DFT results

aluminum telluride (Al2Te3) (space group R3) by r2SCAN+rVV10 → formation energy relative to the convex hull 60 meV/atom, cohesive energy per atom 3.47 eV/atom, density ρ 4.59 g/cc, E_form (SOC) -0.456 eV/atom [lab value: Al2Te3 (phase not stated): cohesive energy = 3.36 eV per atom (heats of formation), density = 4.54 g/cm³, formation enthalpy = -76.2 kcal/mol (298 K, calorimetry)]
YCu2BiO2Se2 (space group Cmm2), Cmm2 ordered phase by DFT (PBEsol) → E_f -1.37 eV/atom
sulfur trioxide (SO3) (space group P2_1/c), (10-1)-oriented surface, outermost layer O, subsurface S, from the bulk band edges by hybrid DFT (HSE06) → VBM depth below vacuum 10.61 eV
Na3Cr3TiO8 (space group R-3m) by r2SCAN+U → valence-band separation Ev1 − Ev2 within the VBM spin channel 0.11 eV
Mn3Sn (space group Pm-3n), same cell size and shape as V3Sn by WC → magnetization M 2.37 Bohr magnetons per atom
Rb3K2UO6 (space group C2/m) by r2SCAN shifted to the HSE06 gap → α_dir(589 nm) 0.025 per μm
La2Ni4GaSi (space group P-3m1) by DFT (r2SCAN) → optical reflectivity R at 450 nm 48 %, optical reflectivity R at 550 nm 52 %, optical reflectivity R at 633 nm 55 %, optical reflectivity R at 650 nm 56 %
CeH2P2O6 (space group P-3m1) by r2SCAN+D3(BJ) → V/N 13.7 A^3/atom [lab value: volume = 14.28 Å³/atom (293 K, diffraction)]
Ti2V4C3S3 (space group C2/c) by DFT (r2SCAN) → highest spin moment in any atom-centred sphere 0.57 μ_B
Ba4Pd3Au (space group Pmm2) by DFT (r2SCAN) → N(EF) with SOC 0.42 per eV per atom
Mg3MnScN4 (space group P2/m) by DFT (r2SCAN) → V/N 11.9 A^3/atom
Ba7Al4Sb9 (space group Pmmn) by r2SCAN+rVV10 → calculated VBM–CBM gap 0.00 eV
Ti2Au2In (space group P4/mbm) by DFT (r2SCAN) → ε1 at 633 nm 1.1, imaginary part of the dielectric function at 633 nm 26
L12 MnNi3 by PBEsol+SOC → magnetization M 1.13 Bohr magnetons per atom [lab value: saturation moment per atom = 1.1 μB (Cu3Au type, 0 K, ordered)]
lithium triniobate (LiNb3O8) (space group C2/c) by r2SCAN+D3(BJ) → average high-frequency dielectric constant 5.196, direction-averaged n(0) 2.279
Cs2NpSnTe4 (space group P2/m) by r2SCAN+rVV10 → hole mass 5° off the a-axis 0.48 m_e, mh* along b 1.4 m_e, hole effective mass at 5° from the c* axis 3.6 m_e
Ag2ZnO2 (space group P4_32_12) by DFT (r2SCAN) → shear modulus μ 27.6 GPa, tensile modulus 76.1 GPa, ν 0.38, density ρ 7.36 g/cc, bulk modulus of elasticity 102 GPa, AU 0.49
potassium niobate (KNbO3) (space group R-3) by DFT (r2SCAN) → magnetization M 0.00 Bohr magnetons per atom
LuBiO2 (space group R-3m) by DFT (r2SCAN) → N(EF) with SOC 0.13 per eV per atom
SrZn2Al (space group Pnma) by DFT (r2SCAN) → mean Bader effective charge QB of Sr 1.33 e, mean Bader effective charge QB of Zn -0.77 e, mean Bader effective charge QB of Al 0.21 e
CaAuF5 (space group P-1) by DFT (r2SCAN) → vibrational frequency with the highest IR intensity 595 cm-1, integrated molar absorption coefficient of the strongest IR band 391 km/mol, total infrared intensity 1568 km/mol, highest polar longitudinal optical phonon frequency 657 cm-1
Sr3Zn4In2 (space group C2/m) by DFT (r2SCAN) → elastic modulus c46 -4.8 GPa
FrPaO3 (space group Pm-3m) by r2SCAN shifted to the HSE06 gap + SOC → lowest photon energy with direct absorption coefficient α_dir ≥ 10 μm⁻¹ 4.94 eV, α_dir(589 nm) 0.00 per μm, ideal PCE at 0.5 μm absorber thickness (direct transitions only) 0.0 %
Mg5NiPd6 (space group Immm) by DFT (r2SCAN) (remark: elastically unstable) → density ρ 7.51 g/cc
Ba2EuReO6 (space group I4/m) by DFT (r2SCAN) → magnetization M 0.80 Bohr magnetons per atom
SrLaO4 (space group Cm), (010)-oriented surface, 10.1 Å thin film by WC (remark: doubtful: it includes the strain energy of another functional's geometry) → E_surf 0.73 J/m²
Y3FeGa3Sn2 (space group P-62m) by DFT (r2SCAN) → logarithmic volume derivative of the magnetic moment 1.01, bulk modulus of elasticity 72.0 GPa
CsErZnSe3 (space group Cmcm), Cs-site vacancy, defect formation energy minimized over growth conditions by r2SCAN+rVV10 with HSE06 band edges (remark: further charges may be stable) → defect formation energy at the valence band maximum (q = 0) 1.40 eV, defect formation energy at the valence band maximum (q = -1) 1.57 eV
Sr3Fe2O4Cl2 (space group I4/mmm) by r2SCAN+U and HSE06 → static dielectric constant ε0 12.5
ScHfPdPt (space group F-43m) by DFT (r2SCAN) → unscreened free-carrier plasma energy ħω_p 5.73 eV, lowest plasmon frequency 12.53 eV, LSPR quality factor −ε′/ε″ (λ = 633 nm) 0.88, absorptance averaged over the solar spectrum in the opaque limit 37 %, fraction of daylight transmitted by a 10-nm-thick film 55 %, mean interband ε″ (800–2500 nm) 24
cubic InSb(110) deposited on tetragonal CdZnTe2(100) [zincblende (110)], coincidence cell 3 by r2SCAN+rVV10 (remark: this method missed its lab check) → valence-band edge of InSb above that of CdZnTe2 0.65 eV, conduction-band edge of InSb above that of CdZnTe2 -0.58 eV
ScAl3BN5 (space group Cm) by DFT (PBEsol) → E_f -1.29 eV/atom